First-principles data

## NiPbLi₄O₆ (space group C2)
DFT (r2SCAN) results
r2SCAN band gap without spin-orbit coupling: 1.77 eV

## Sr₂GeS₄ (space group Pnma)
DFT (r2SCAN) results
r2SCAN band gap without spin-orbit coupling: 2.67 eV

## ZnCa₂N₂ (space group I4/mmm)
DFT (r2SCAN) results
r2SCAN band gap without spin-orbit coupling: 1.01 eV
observed: band gap 1.6 eV (crystalline ZnCa2N2, powder)

## Na6PbBr8 (space group Fm-3m)
DFT (r2SCAN) results
r2SCAN band gap without spin-orbit coupling: 4.11 eV